Computed values

## Na2B5C2N3 (space group C222_1, no. 20), neutral N vacancy (V(N)), N-rich limit
DFT (r2SCAN) results
defect formation enthalpy ΔHf: 6.8 eV

## Na2Li8U11W2O44 (space group P-1, no. 2)
DFT (r2SCAN) results
E_above_hull: 0.0 meV atom⁻¹
cohesive energy: 6.19 eV per atom
calculated density: 7.05 g cm⁻³
SOC-corrected formation energy: -2.999 eV per atom

## GaTi3N2 (space group P6_3/mmc, no. 194)
DFT-PBEsol results
magnetization M: 0.0 μ_B/atom

## amorphous Ni62Zr25Si13
DFT (r2SCAN) results
remark: a learned potential made the glass
mass density (ρ): 7.713 g cm⁻³
per-atom formation energy: -0.449 eV per atom

## orthorhombic calcium zirconium oxide (space group Pnma, no. 62)
hybrid DFT (HSE06) results
elastic stiffness c33: 275 GPa
elastic stiffness c44: 86.8 GPa
elastic stiffness c66: 97.4 GPa

## amorphous 57.1TiO2-25Ta2O5-17.9Y2O3 (mol%)
r2SCAN+rVV10 results
remark: a learned potential made the glass
mass density (ρ): 5.879 g cm⁻³
modulus of elasticity in tension: 108.888 GPa
average cation coordination: 5.965
bond length averaged over all bonds: 2.066 Å
per-atom formation energy: -3.348 eV per atom

## chlorspodiosite (Ca2(PO4)Cl), T/K = 600
DFT (r2SCAN) results
frequency below which phonons contribute 50% of κL: 81 cm⁻¹
frequency below which phonons contribute 90% of κL: 275 cm⁻¹

## Cs2CuAuCl6(100) slab (space group I4/mmm, no. 139), 14.2 Å thick film
hybrid DFT (HSE06) results
calculated Eg (direct): 1.686 eV

## NiAu2Ga2 (space group P21/m)
DFT (r2SCAN) results
average Bader charge of Ni: -0.12 e
average Bader charge of Au: -0.58 e
average Bader charge of Ga: 0.63 e

## Y2In2SeS3 (space group P3m1)
DFT (r2SCAN) results
remark: signs depend on the cell's orientation
frequency-doubling coefficient d33: 14.4 pm/V
frequency-doubling coefficient d22: 4.23 pm/V
frequency-doubling coefficient d31: 1.28 pm/V

## amorphous Zr47Al31Hf11Y11 oxynitride with 12% N
r2SCAN+rVV10 results
remark: a learned potential made the glass
average Al Born effective charge Z*: 2.93 e
average Hf Born effective charge Z*: 4.74 e
average N Born effective charge Z*: -2.94 e
average O Born effective charge Z*: -2.40 e
average Y Born effective charge Z*: 3.91 e
average Zr Born effective charge Z*: 4.89 e

## beta-strontium hafnium sulfide
DFT (r2SCAN) results
a-axis lattice constant: 7.089 Å
length of lattice vector b: 9.745 Å
cell parameter along the c axis: 6.744 Å
lab value: a = 7.05, b = 9.72, c = 6.72 Å (quoted experimental cell, on the paper's own axes)

## Ge3Pb6C (space group R3m, no. 160)
hybrid DFT (HSE06) results
calculated band gap Eg: 0.0 eV

## MgSn(AsO4)2 (space group C2/m), at 300 K
DFT (r2SCAN) results
median group velocity vg of the heat carriers in the most thermally resistive direction: 1.7 km/s
τ_median of heat carriers along the axis of smallest κ: 9.1 ps

## Cr3CoN (space group Cmcm, no. 63)
DFT (r2SCAN) results
C44: 108 GPa

## orthorhombic RuAs2(010)/hexagonal InN(10-10) interface
r2SCAN+rVV10 with HSE06 band edges results
valence band offset ΔEv (positive if lower in the substrate): 0.42 eV
conduction band offset ΔEc (positive if lower in the substrate): 0.73 eV

## P63/mmc La(0001) on R-3 Y6WO12(11-20)
r2SCAN+rVV10 with HSE06 band edges results
remark: this method failed a lab check: a barrier's change between two metals on one substrate
Schottky barrier Φn: 0.0872 eV
Schottky barrier Φp: 4.33 eV

## Zr3Ni2 (space group Immm, no. 71)
DFT (r2SCAN) results
ΔHf: -0.3 eV per atom

## Zn2In2S5 (space group R3m, no. 160)
r2SCAN+rVV10 results
shear modulus G: 24.1 GPa
modulus of elasticity in tension: 64.2 GPa
Poisson's ratio: 0.33
calculated density: 4.41 g cm⁻³
bulk modulus under hydrostatic loading: 62.5 GPa
Ranganathan–Ostoja-Starzewski anisotropy index: 0.41

## CrV2MoO6 (space group R3, no. 146)
r2SCAN+U results
calculated band gap Eg: 1.3 eV

## In5P3As2 (space group C2, no. 5)
hybrid DFT (HSE06) results
calculated Eg (direct): 0.965 eV
lab value: In5P3As2 (alloy, F-43m): band gap = 0.93 eV (film, 4 K, photoluminescence)

## Zn3Hg3Se2S4 (space group Cm, no. 8)
DFT-PBEsol results
ΔHf: -0.5 eV per atom

## LaAu9Sn2 (space group R-3m, no. 166)
DFT (r2SCAN) results
ρλ along the worst axis: 21.1 ×10⁻¹⁶ Ω m²

## Cs2UAsSe6 (space group P-3m1, no. 164)
r2SCAN+rVV10 results
density of states at the Fermi level with spin-orbit coupling: 0.33 per eV per atom